[PET-OMat-S (machine-learned potential)] PtTe5 (space group P2/m, monoclinic), under +1.12% shear between [010] and [100]: lowest ω_opt(Γ) (< 0 if imaginary) = 41.50 1/cm
[PBEsol+DMFT] MoSi2-type Au2Al (space group I4/mmm), Cr substituting for Al, 1 in 9: largest local d moment surviving at long times in the paramagnet = 4.041 Bohr magnetons, largest instantaneous d-electron local moment = 4.163 Bohr magnetons
[LAK] MgZn2CdSTe3 (space group Pm, monoclinic) (remark: doubtful: it includes the strain energy of another functional's geometry): energy of mixing ΔE_mix (reference states: MgZn3STe3 and MgCd3STe3, both in space group Pm) = -21.03 meV per atom
[r2SCAN] CoAl2Cr3S8 (space group R3m): electric field gradient V_zz at Co = -1.59 ×10²¹ V/m², EFG asymmetry parameter η at the Co site = 0.00, abs(C_Q) for Co = 16.2 MHz, highest pure quadrupole resonance frequency of cobalt = 3.46 MHz, electric field gradient V_zz at Cr = -0.57 ×10²¹ V/m², EFG asymmetry parameter η at the Cr site = 0.66
[r2SCAN] Ti3V3Pt2 (space group Pmm2, orthorhombic): average atomic basin volume of titanium from Bader analysis = 10.6 Å^3, average atomic basin volume of vanadium from Bader analysis = 12.2 Å^3, average atomic basin volume of platinum from Bader analysis = 24.8 Å^3
[r2SCAN+rVV10] film of ZrRu(100) (Pm-3m) on Tl2PtCl6(100) (Fm-3m): smallest cross-interface atomic separation = 2.38 Å, interface dipole barrier = -0.93 eV
[r2SCAN+rVV10] BaHgS2 (space group Pmc21, orthorhombic): hull distance = 0.0 meV per atom, E_coh = 3.68 eV/atom, density = 6.01 g/cm³, DFT+SOC formation energy = -1.410 eV/atom; vs experiment: density 5.92 g/cm³ (measured density)
[r2SCAN+rVV10] PdSe2S4Cl2 (space group P-1, triclinic): electron m* at 15° relative to [1−10] = 0.73 m_0, electron effective mass at 18° from the normal to the ab plane = 5.1 m_0, electron m* at 29° relative to [110] = 11 m_0
[r2SCAN+rVV10] BaSnSeS (space group P63mc): electric field gradient V_zz at Ba = 9.07 ×10²¹ V/m², EFG asymmetry parameter η at the Ba site = 0.00, abs(C_Q) for Ba = 51.7 MHz, highest pure quadrupole resonance frequency of barium = 25.9 MHz, electric field gradient V_zz at Sn = -18.5 ×10²¹ V/m², EFG asymmetry parameter η at the Sn site = 0.00
[r2SCAN] gamma''-NbNi3: heat of formation = -0.28 eV/atom; vs experiment: NbNi3 (Pmmn): formation enthalpy -127.2 kJ/mol (powder, calorimetry)
[r2SCAN+U] Ba3FeSb2O9 (space group C2/m, monoclinic): logarithmic volume derivative of the magnetic moment = 0.07
[r2SCAN] delta-Y2S3 (space group P21/m, monoclinic), neutral missing S atom, in the sulfur-rich limit, 2e position at fractional coordinates 0.55, 0.25, 0.58: formation energy before relaxation = 4.60 eV